Computed values

We ran PBE0 on C on O's site next to Ta on Hf's site in monoclinic HfO2 (P21/c) (remark: C_O–Ta_Hf(+7) may not be converged; the host may rearrange around C_O–Ta_Hf(+5); C_O–Ta_Hf(+5) may not be converged) and found that its (7+/5+) defect level above the top of the valence band is 1.87 eV. When defect chalcopyrite ZnGa2Se4 is calculated with DFT (r2SCAN), the ΔH_f is -0.77 eV per atom. We ran DFT (LDA) on Ru2B3 (P6_3/mmc, #194) and found that its volume per atom is 9.0 Å^3/atom. Experimentally, it has a volume of 9.36 Å³/atom (diffraction). When Ba2Cu2CrF12 (P-1, #2) is calculated with r²SCAN+U, the formation energy relative to the convex hull is 5 meV/atom and the density is 4.99 g/cm³. When SnZrCl6 (R-3) is calculated with DFT-PBEsol, the total (electronic + ionic) dielectric constant is 37.8. When MnRh4AgGa2 (P4/mmm, #123) is calculated with r²SCAN+SOC, the orbital magnetic moment of rhodium with spins along the b axis is -0.011 Bohr magnetons and the local orbital moment on Rh for spin quantisation along the c axis is -0.008 Bohr magnetons. We ran Eliashberg theory (on r²SCAN's linear response, with PBEsol's spin-orbit correction) on Ta3Mo (Immm) and found that its Sommerfeld coefficient γ (r2SCAN, SOC-corrected where applicable) is 12.43 mJ/(mol K²), its r2SCAN superconducting critical temperature from the anisotropic Eliashberg equations with any spin–orbit coupling (SOC) correction applied is 1.7 K, its total EPC strength is 0.53, its T_c (isotropic Migdal–Eliashberg) is 1.5 K, its relative spread of the superconducting gap over the Fermi surface (r2SCAN, with any SOC correction) is 48 % and its London penetration depth λ_L in the clean limit is 41 nm. We ran r²SCAN+rVV10 on Tl2CaPaTe4 (P2/m, #10) and found that its electron effective mass is 5.40 m0. We ran DFT (r2SCAN) on Y2SnF8 (C2/m) and found that its electron effective mass at 25° from [10−1] is 0.62 m0, its electron effective mass at 3° from [101] is 2.2 m0 and its conduction-band effective mass along b is 2.4 m0. When K3Cd2OsO6 (C2/m, #12) is calculated with DFT (r2SCAN), the average Bader charge of K is 0.82 e, the average Bader charge of Cd is 1.23 e, the average Bader charge of Os is 2.30 e and the average Bader charge of O is -1.21 e. We ran DFT (r2SCAN) on YBiRu2O7 (Imma, #74) and found that its max. atomic-sphere spin moment m_s is 1.11 Bohr magnetons and its stabilization energy of the best altermagnetic state over the best competing magnetic state is -2.2 meV per magnetic atom. We ran hybrid DFT (HSE06) on p-type conduction in Tm2CdGe2 (P4/mbm, #127) and found that its maximum PF/τ at 300 K is 0.017 ×10¹⁰ W/(m K² s), its maximum PF/τ at 600 K is 0.21 ×10¹⁰ W/(m K² s) and its maximum PF/τ at 900 K is 1.1 ×10¹⁰ W/(m K² s). When free carriers (electrons) in Ba2GaHP4O14 (P-1, #2) is calculated with r²SCAN+SOC, the maximum PF/τ at 300 K is 2.9 ×10¹⁰ W/(m K² s), the maximum PF/τ at 600 K is 7.9 ×10¹⁰ W/(m K² s) and the maximum PF/τ at 900 K is 13 ×10¹⁰ W/(m K² s). We ran hybrid DFT (HSE06) on Hf3TaO (Pm-3m, #221) (under uniaxial strain of +1.5% in the [110] direction) and found that its calculated bandgap energy is 0.00 eV. We ran DD-RSH-CAM on interstitial S in KNaS (Pnma) (remark: further charges may be stable) and found that its (+/0) defect level above the top of the valence band is 0.50 eV, its (+/0) defect level below the bottom of the conduction band is 4.39 eV, its (0/2−) defect level above the top of the valence band is 4.26 eV and its (0/2−) defect level below the bottom of the conduction band is 0.63 eV. When the Ge3Te4 (0001) surface (R-3m, #166) is calculated with r²SCAN+rVV10, the surface energy σ is 0.19 J m⁻².